First-principles data

* Pt5AgSi (space group P4/mmm), (101) surface, terminated by half a layer of Pt over Pt and Pt: r²SCAN work function Φ 5.00 eV
* Al11O15N (space group P1): r²SCAN (remark: signs depend on the cell's orientation) Pockels coefficient r12 0.17 pm/V, Pockels coefficient r33 0.12 pm/V, Pockels coefficient r61 0.09 pm/V, Pockels coefficient r43 -0.07 pm/V, Pockels coefficient r22 0.05 pm/V, Pockels coefficient r51 -0.05 pm/V
* cubic BN(100)/SrGeO3(11-1): r2SCAN+rVV10 with HSE06 band edges valence band offset ΔE_v (positive if lower in SrGeO3) 2.64 eV, conduction band offset ΔE_c (positive if lower in SrGeO3) 3.17 eV
* Tl2CuAsO4 (space group P2_1): r²SCAN C46 1.0 GPa
* KBaAsO4 (space group Pnma): r²SCAN compression modulus 53 GPa
* NaBa4Sb3O12 (space group Im-3m), (310) surface, terminated by O (out of 3 O) over O, from the bulk band edges: r²SCAN E_vac − E_CBM 2.99 eV
* Sr8Al7 (space group P2_13), (111) surface, terminated by 3 Al over 3 Al and 3 Sr: r²SCAN work function Φ 3.34 eV
* SrZn2P2 (space group P-3m1): r²SCAN mean atoms-in-molecules (AIM) charge on Sr 1.43 e, mean atoms-in-molecules (AIM) charge on Zn 0.63 e, mean atoms-in-molecules (AIM) charge on P -1.35 e
* ZrRhZn2 (space group Pmmn): r²SCAN unscreened Drude ħω_p 4.11 eV, lowest unscreened intraband plasma energy over electric-field directions 3.59 eV, lowest-energy plasmon 14.92 eV, percentage of solar radiation absorbed by an opaque slab 46 %, visible light transmission (VLT) through a 10 nm film 20 %, spectral width of the hyperbolic regime 0.00 eV
* RbPSe6 (space group Pca2_1): PBE+D3 heat of formation -0.34 eV atom⁻¹
* TaNbTc2 (space group Fm-3m): r²SCAN shear modulus G 132 GPa, modulus of elasticity in tension 338 GPa
* CaAl4O7 (space group C2/c): r²SCAN V_zz at the Ca nucleus 3.41 ×10²¹ V/m², Ca quadrupolar asymmetry parameter η_Q 0.95, size of the Ca NMR quadrupolar coupling C_Q 3.36 MHz, highest pure quadrupole resonance frequency of calcium 0.651 MHz
* CsAgCu2Se2 (space group C2/m): r2SCAN+rVV10 energy above the hull (EAH) 74 meV/atom, E_coh 3.42 eV atom⁻¹, ρ 4.91 g cm⁻³
* CsBaTeF (space group P4/nmm): r²SCAN electron effective mass m* 0.78 m_0
* MgCu2In (space group Fm-3m): LDA DOS near E_F (about ±0.2 eV) 0.205 states/eV per atom, average band velocity magnitude at E_F 12.85 10⁵ m/s
* C4Cl3CoO4Pb (space group R3): LDA+U calculated band gap 2.07 eV
* Ti2Sn (space group P6_3/mmc), silicon-on-tin substitution (SiSn), 1 out of 12: LDA DOS near E_F (about ±0.4 eV) 0.975 states/eV per atom
* Mg(BC4N4)2·2H2O (space group I-42d): r2SCAN+rVV10 compression modulus 23 GPa
* Sc3Co8Zn (space group R3m): r²SCAN local magnetic moment on Zn -0.06 μB
* Y3Bi2I2 (space group R-3m): r2SCAN+D4 volume per atom 34.6 Å³/atom
* La6Rh3C (space group P2_1/c): r²SCAN DOS(E_F) 0.68 per eV per atom
* 23.5In2O3-37ZnO-28.4SnO2-11.1HfO2 glass (mol%): r2SCAN with HSE06's shift (remark: a learned potential made the glass) n at 633 nm 2.089
* CuYO2 (space group C2/m): PBEsol Voigt–Reuss–Hill shear modulus 35.07 GPa, Young's modulus E in the Hill approximation 96.37 GPa, stiffness matrix element C11 189.1 GPa, stiffness matrix element C12 68.35 GPa, stiffness matrix element C13 94.70 GPa, stiffness matrix element C33 288.4 GPa
* Au2O3Se3S (space group P21/m): HSE06+D3 volume per atom 18.4 Å³/atom
* tetragonal CsAuBr3 perovskite (space group I4/mmm): LDA unit cell dimension a 7.486 Å, c-axis lattice parameter 10.931 Å; vs expt.: a = 7.787 Å (tetragonal distorted perovskite, single crystal, 298 K, single-crystal X-ray diffraction)
* Ag2HgSnS4 (space group I-42m): the study of doping limits (r2SCAN, against HSE06's band edges) n-type doping limit below the conduction band minimum -0.13 eV, lowest Fermi level attainable by p-type doping, referenced to the VBM 0.32 eV
* Cs2TlVSe4 (space group I-42m): r2SCAN+rVV10 conduction-band density-of-states effective mass 1.6 m_0, CB effective density of states at 300 K 5.1e+19 cm⁻³, gap to the next-higher conduction band 0.43 eV, m_h 1.6 m_0, effective hole mass for density of states calculations 7.9 m_0, effective density of states for holes at T = 300 K 5.5e+20 cm⁻³
* Fe3In3Si2 (space group P-1): r²SCAN largest atomic magnetic moment 2.32 μB, saturation magnetization 0.00 T, modulus of the electron spin polarization P(E_F) 0.00 %, lowest energy among non-FM spin configurations, referenced to FM -63 meV per magnetic atom
* FeSbO4 (space group Cmmm): HISS volume per atom 10.8 Å³/atom
* K3AgNi2F9 (space group C2/m): r2SCAN+U volume per atom 14.0 Å³/atom
* MgHgGe2As4 (space group I-4), -2.4% uniaxial strain along [001]: SCAN (remark: doubtful: the gap is so narrow that the bands may be crossed or inverted) calculated band gap 0.07 eV
* U2SbTe (space group P4/mmm), (001) surface: PET-MAD, on structures that it relaxed and DFT didn't (remark: on the USb side of (001), next to Sb and U) N2 dissociation barrier starting from the gas-phase molecule, with energies and relaxed structures from a machine-learned interatomic potential 0.87 eV, dissociation barrier of adsorbed N2 (MLIP, on MLIP-relaxed structures) 2.04 eV, transition-state energy for N2 dissociation (MLIP energies and geometries) 0.87 eV, dissociative adsorption energy of N2 with fragments on neighboring sites, relaxed and evaluated with a machine-learned potential -0.44 eV